Calculated properties

AgCuCdGeSe4 in I-4 by r2SCAN+rVV10 -> enthalpy of formation -0.37 eV per atom
Y2RhPtGa4 in Amm2 by r2SCAN -> enthalpy of formation -0.93 eV per atom
CaSc3Pt4 in P4/mmm by r2SCAN -> enthalpy of formation -1.24 eV per atom
Ca2AsCl in R-3m by r2SCAN+rVV10 -> enthalpy of formation -1.95 eV per atom
AgBaIrH6 in F-43m by revTPSS -> enthalpy of formation -0.21 eV per atom
Ta3NbMo2C6 in P3m1 by LDA -> enthalpy of formation -0.40 eV per atom
MnHf3N4 in Pm-3m by r2SCAN -> enthalpy of formation -1.64 eV per atom
RbNa3Ca4Br12 in Im-3 by r2SCAN+rVV10 -> enthalpy of formation -2.10 eV per atom
Na2ThAs2 in P-3m1 by r2SCAN -> enthalpy of formation -1.06 eV per atom
cubic VO by PBE+U -> enthalpy of formation -2.07 eV per atom; vs expt.: formation enthalpy = -431.8 kJ/mol, or -2.238 eV/atom (face-centred cubic, 298 K)
YCuSe2 in P1 by r2SCAN -> enthalpy of formation -1.35 eV per atom
YRhInGa4 in P4/mmm by SevenNet-0 (machine-learned potential) -> enthalpy of formation -0.57 eV per atom
CoCuIn in I4mm by HSE06 -> enthalpy of formation 0.40 eV per atom
ScPdGa in P63/mmc by r2SCAN -> enthalpy of formation -0.89 eV per atom
TiW2NbSi4 in Pmm2 by HSE06 (remark: doubtful: it includes the strain energy of another functional's geometry) -> enthalpy of formation -0.24 eV per atom
InGa4P5 in R3m by vdW-DF3-opt2 (remark: doubtful: it includes the strain energy of another functional's geometry) -> enthalpy of formation -0.33 eV per atom
Mg14HfZn in Amm2 by r2SCAN -> enthalpy of formation 0.04 eV per atom
Fr2RbYbF6 in Fm-3m by r2SCAN -> enthalpy of formation -3.43 eV per atom
Sc4PBr5 in C2/m by r2SCAN+rVV10 -> enthalpy of formation -1.74 eV per atom
Ba2Bi5As in Cm by MACE-MPA-0 (machine-learned potential) -> enthalpy of formation -0.46 eV per atom
Lu2TaNbO8 in P-1, SL with (m, n) = (2, 2) by r2SCAN -> enthalpy of formation -3.48 eV per atom
Rb2YZn3F12 in R-3m by r2SCAN -> enthalpy of formation -2.96 eV per atom
MgGeS3 in Pnma by LDA (remark: doubtful: it includes the strain energy of another functional's geometry) -> enthalpy of formation -0.70 eV per atom
CuAg4 in I4/mmm by r2SCAN -> enthalpy of formation 0.05 eV per atom
La2CuZn7 in P-4m2 by r2SCAN -> enthalpy of formation -0.33 eV per atom
FeCoNi2B4 in Pm by PET-OMat-S (machine-learned potential) -> enthalpy of formation -0.31 eV per atom
Cs2KTlF4 in Cm by PBEsol -> enthalpy of formation -2.40 eV per atom
Zr5Zn in P4/mmm by MS-PBEl -> enthalpy of formation -0.08 eV per atom
Li2C2O4 in P21/c by r2SCAN -> enthalpy of formation -1.72 eV per atom; vs expt.: formation enthalpy = -1.782 eV/atom (powder, 298.15 K, solution calorimetry)
KCoSe2 in R3m by RPA@r2SCAN -> enthalpy of formation -0.69 eV per atom
SrCuMn2O5 in Pnma by r2SCAN -> enthalpy of formation -2.05 eV per atom
Ti2CoNi3ZnGa in R3m by r2SCAN -> enthalpy of formation -0.46 eV per atom